* delafossite ScCuO2 [R-3m]: PBEsol (remark: without LO-TO splitting) highest-frequency Γ mode without LO–TO splitting 693 cm^-1
* B2 AgCd, at 3 GPa: PBEsol calculated VBM–CBM gap 0.00 eV; vs lab value: AgCd (Pm-3m) at ambient pressure: band gap = 0 eV (metallic, no gap)
* L-antimony(III) oxide fluoride: r²SCAN+rVV10 V/N 18.0 Å^3/atom; vs lab value: volume = 16.62 Å³/atom (diffraction)
* orthorhombic Li2GeP2 [Fdd2]: r²SCAN formation enthalpy -0.50 eV/atom
* monoclinic Al6N3PAs2 [Cm], -3% uniaxial strain parallel to [001]: PET-OMAD-S (machine-learned potential) E_strain 5.558 meV per atom, stress along the uniaxial loading direction (positive for tension) -3.804 GPa
* trigonal NbSiC2 [P3m1]: r²SCAN lowest optical-branch frequency at the BZ center (negative for an imaginary mode) 157.2 cm^-1
* orthorhombic Pt3Cd3Ga2 [Pmm2]: MACE-MPA-0 (machine-learned potential) (remark: without LO-TO splitting) highest-frequency Γ mode without LO–TO splitting 252 cm^-1
* ScPt4AgGe [P4/mmm], no spin: r²SCAN density ρ 14.56 g/cc, E_coh 5.51 eV/atom, DOS(E_F) 0.22 per eV per atom
* K4MgMoN4 [I222]: PBEsol V/N 18.3 Å^3/atom
* monoclinic Sb2(AsO4)(PO4) [P21/m]: r²SCAN r2SCAN-calculated ε_inf 3.59
* rhombohedral Bi2CdHfO6 [R3]: HSE06 formation enthalpy -1.82 eV/atom
* hcp Ag [P63/mmc], started as hcp: LDA (remark: doubtful) mean Fermi speed 12.45 10⁵ m/s
* NdSBr [P21/c]: r²SCAN, of the electrons alone, at long wavelengths optical anisotropy Δn 0.179, n 2.237
* cubic double perovskite lead lutetium tantalate: HSE06 calculated VBM–CBM gap 3.49 eV
* KLaOsO6 [P312]: r²SCAN formation enthalpy -1.90 eV/atom
* zircon-type lanthanum(III) phosphate: r²SCAN, averaged at 300 K direction-averaged hole mass 3.65 m_0
* monoclinic CsYP2O7 (cesium yttrium diphosphate) [P21/c]: HSE06 calculated VBM–CBM gap 6.94 eV
* triclinic CaNbO3 [P-1]: r²SCAN net spin moment 0.00 μ_B/atom
* tetragonal InGa3P4 [P-4m2]: PBEsol (remark: without LO-TO splitting) highest-frequency Γ mode without LO–TO splitting 368 cm^-1
* Mn2NiSb [P4/nmm]: r²SCAN+rVV10 density ρ 8.26 g/cc, E_compound − E_competing phases 144 meV per atom, E_coh 3.80 eV/atom, DOS(E_F) 0.52 per eV per atom
* α-hexaboron monoxide, (0001) in-plane biaxial strain of -1%: PBEsol ε_zz (z normal to the (0001) plane) 0.240 %
* tetragonal GeZr3O8 [I4/mmm]: MACE-MPA-0 (machine-learned potential) lowest optical-branch frequency at the BZ center (negative for an imaginary mode) -375.9 cm^-1
* PbCaVO4 [I4mm]: PET-OMat-S (machine-learned potential) lowest optical-branch frequency at the BZ center (negative for an imaginary mode) 36.05 cm^-1
* orthorhombic CsCaAlTe3 [Cmcm]: r²SCAN r2SCAN-calculated ε_inf 4.93